LiO₄PbSc (Imma) by r²SCAN → Eg (r2SCAN, no SOC) 1.74 eV
GeSe (P6₃/mmc) by GGA-PBEsol → DOS near EF (about ±0.2 eV) 0.168 states/eV per atom, average vF 6.801 10⁵ m/s
Gd₅In₃O (I4/mcm) by r²SCAN → nearest-neighbour Gd–O distance 2.25 Å, distance between nearest indium atoms 3.07 Å, nearest-neighbour Gd–In distance 3.21 Å
WTeS on MoSe2 by r²SCAN+rVV10 → binding energy between the layers 17.6 meV/Å^2, interlayer distance 3.43 Å, interface dipole (ID) 0.0440 eV
La2Pd4GeSi3 (P-4m2) by r²SCAN → compression modulus 125 GPa
Ag₂MnS₆Ti₂ (P-31m) by r²SCAN → ab-plane hole mass 2.0 m_0, hole effective mass along c 1.4 m_0
S₃Zr (P2₁/m) by PBE0 → theoretical band gap 2.68 eV; vs measured: band gap = 2.0 eV (roughly, at an unstated temperature)
CuF₈K₃Li₂ (P-3m1) by r²SCAN → hull distance 74 meV atom⁻¹, cohesive energy 3.86 eV per atom, density ρ 2.94 g/cm3
RbAu4In2 (I4/mcm) by r²SCAN → (ρλ)_max (worst transport axis) 28.5 ×10⁻¹⁶ Ω m²
NbVO5 (Pnma), neutral O vacancy, O-rich by r²SCAN → formation enthalpy 3.67 eV
Ag₃Ba₂PdSb₄ (P-4m2), neutral H interstitial, 30-atom cell by r²SCAN → maximum host-atom displacement Δr_max 0.215 Å
Al₄Au₃SnSr₂ (P-4m2) by r²SCAN → absorption cross section per unit volume of a small sphere in water from 400 to 700 nm 20 μm²/μm³, absorption cross section per unit volume of a small sphere in water from 700 to 1350 nm 6.1 μm²/μm³
B₂BaBe₂O₆ (Fddd), n-type carriers by HSE06 + spin-orbit coupling → Seebeck coefficient at 300 K and a carrier concentration of 1e+18 cm⁻³ -410 uV/K, Seebeck coefficient at 300 K and a carrier concentration of 1e+19 cm⁻³ -218 uV/K, Seebeck coefficient at 300 K and a carrier concentration of 1e+20 cm⁻³ -75 uV/K, Seebeck coefficient at 300 K and a carrier concentration of 1e+21 cm⁻³ -44 uV/K
CoIrZr₂ (R-3m) by PBEsol+DMFT → largest paramagnetic-state d-shell local moment at long times 0.750 Bohr magnetons, largest instantaneous d-shell magnetic moment 1.538 Bohr magnetons, quasiparticle mass enhancement 1/Z 1.776
a-Al₂O₃ with a crystalline Hf₃NbN₄ overlayer, interfacial oxygen 2 nm⁻² by r²SCAN (remark: a learned potential made the glass; this method failed its lab check) → WF_eff 3.741 eV
La2CrO6 (C2/c) by r²SCAN → mean LO phonon frequency ωLO 51 meV
GaIO₆Pb (P312) by GGA-PBEsol → compression modulus 102 GPa
C₂FKO₄Sn (P2₁/c) by r²SCAN+rVV10 → root-mean-square displacement of K along one axis at 298 K 0.147 Å, root-mean-square displacement of Sn along one axis at 298 K 0.136 Å, root-mean-square displacement of C along one axis at 298 K 0.128 Å, root-mean-square displacement of O along one axis at 298 K 0.155 Å, root-mean-square displacement of F along one axis at 298 K 0.160 Å
HgPbSe₅Sn₃ (Cm) by MACE-MPA-0 (machine-learned potential) → E_form -0.39 eV per atom
Ca₃Co₂O₆ (C2/c) by r²SCAN+U → hull distance 30 meV atom⁻¹, density ρ 4.52 g/cm3
BaYCuSe3 (Cmcm), P substituting for Se (4-fold site), 1 in 18 by r²SCAN → a 4.169 Å, cell length b 14.04 Å, c-axis length 10.61 Å, doped-site bond distance d_avg, averaged over the 4 nearest neighbours 2.507 Å, relative variation of the volume per atom -0.327 %
Au₂InPd(100) (I-4m2), 4.1 Å film by GGA-PBEsol → γ_surf 1.20 J/m²
CoInLa₃ (R-3c) by r²SCAN → average QTAIM atomic volume of La 26.8 Å3, average QTAIM atomic volume of Co 19.5 Å3, average QTAIM atomic volume of In 48.7 Å3
IrNi₄Pt₄ (I4/mmm) by r²SCAN → compression modulus 244 GPa
CuIn₂ (P4/mmm) by PET-OMat-S (machine-learned potential) → E_form 0.07 eV per atom
Pd₃Se₈V₂ (Pbam) by r²SCAN → compression modulus 29 GPa
UH12C8O6 (P-1), (011) surface, ending in H over C and 2 H by r²SCAN+rVV10 → isotropic part of the surface stress tensor (positive for tension) 0.0 N/m
K₆MgO₄(21-30) (P6₃mc), top layer K, then K (out of KMgO), K, half a plane of O, half a plane of O, 2 K, half a plane of O, MgO (out of KMgO) and K by r²SCAN (remark: The ionisation energy lies outside the usual range, so it may be wrong) → γ_surf 0.35 J/m²
BaF₆Os (R-3) by HSE → theoretical band gap 2.22 eV
Ca₃Hf₃N₈W (R-3m) by r²SCAN shifted to the HSE06 gap → theoretical absorption threshold measured from the band-gap energy 0.68 eV, direct absorption onset at α = 10 μm⁻¹ 2.63 eV, direct-transition absorption coefficient α(589 nm) 1.2 per μm, maximum theoretical PV efficiency for a 0.5-micrometer-thick absorber (direct absorption only) 14.8 %
AgBrCaI₅ (P1) by PET-OMAD-S (machine-learned potential) → G_Hill 5.82 GPa, E_VRH 15.48 GPa, Poisson's ratio (Voigt–Reuss–Hill average) 0.331, longitudinal sound speed in the polycrystalline material 2.171 km/s, isotropic aggregate VS 1.090 km/s, Debye temperature (elastic) 109.7 K
O₈Zn₂Zr₃ (C2/m) by SevenNet-0 (machine-learned potential) → volume 13.3 A^3/atom